Calculated properties

## Y<sub>2</sub>CTe (R3m, #160)
DFT-r2SCAN results
ε″ (interband, 3 eV): 7.7
ε″ (interband, 5 eV): 9.2

## Tb2O2S (P-3m1)
DFT-PBEsol results
softest optical mode frequency at q = 0 (negative if unstable): 99.28 cm^-1

## BaSrMgWO<sub>6</sub> (F-43m, #216)
r²SCAN+U results
bulk elastic modulus: 140 GPa

## HgCdO<sub>2</sub> (C2/m, #12), O vacancy
r²SCAN with HSE06 band edges results
remark: further charges may be stable; The perfect crystal gains by a distortion that a defect or a carrier set off in another calculation, so it is probably unstable at 0 K, and these numbers are for the undistorted form
zero-phonon line for electron capture in charge state +1: 1.22 eV
E<sub>rel</sub> (e⁻ capture at q = +1): 0.29 eV
⟨ħω⟩ (e⁻ capture, initial q = +1): 32 meV
lower bound on the Huang–Rhys factor S for electron capture in charge state +1: 9.0
classical barrier for nonradiative electron capture in the +1 charge state: 0.76 eV
PL band maximum ħω_max for radiative capture of a CBM electron in charge state +1: 0.93 eV

## alpha-CuAlCl<sub>4</sub>
DFT-r2SCAN results
r2SCAN band gap before spin-orbit correction: 3.07 eV
experiment: optical gap 4.39 eV (powder, diffuse reflectance)

## Cs<sub>3</sub>BP<sub>2</sub> (C2/c, #15), neutral Cs vacancy, site 4e at 0 0.16 0.25, Cs-rich
r²SCAN+rVV10 results
defect formation enthalpy ΔH<sub>f</sub>: 2.35 eV

## CuAu-I ordered InGaAs<sub>2</sub>, As-on-In antisite defect
DD-RSH-CAM results
remark: further charges may be stable
trap level E<sub>t</sub> − E<sub>v</sub> (2+/+): 0.42 eV
trap depth E<sub>c</sub> − E<sub>t</sub> (2+/+): 0.38 eV
trap level E<sub>t</sub> − E<sub>v</sub> (+/0): 0.75 eV
donor ionization energy (+/0): 0.05 eV

## Zn<sub>2</sub>Ge<sub>3</sub>O<sub>8</sub> (C2/m, #12)
DFT-r2SCAN results
bulk elastic modulus: 172 GPa

## orthorhombic disilicon dinitride oxide (110)/orthorhombic Ca<sub>2</sub>Ga<sub>2</sub>O<sub>5</sub> (010) stack
r²SCAN+rVV10 results
separation work: 2.41 J m⁻²
minimum interfacial distance: 1.63 Å
interfacial dipole shift: 1.13 eV

## FeVSe<sub>2</sub> (P-4m2, #115)
r²SCAN+rVV10 results
iron phonon band centre: 192 cm^-1
vanadium phonon band centre: 236 cm^-1
selenium phonon band centre: 152 cm^-1

## a-Pb<sub>20.5</sub>O<sub>57.5</sub>Bi<sub>13.8</sub>Si<sub>8.1</sub>
r²SCAN+rVV10 results
remark: a learned potential made the glass; the cells have voids
electronic dielectric constant ε<sub>el</sub>: 4.41
static relative permittivity: 20.4

## CdZnTe<sub>2</sub> (I-42d, #122), Te-site F
r²SCAN+rVV10 with HSE06 band edges results
trap level E<sub>t</sub> − E<sub>v</sub> (+/-): 1.07 eV
trap depth E<sub>c</sub> − E<sub>t</sub> (+/-): 0.81 eV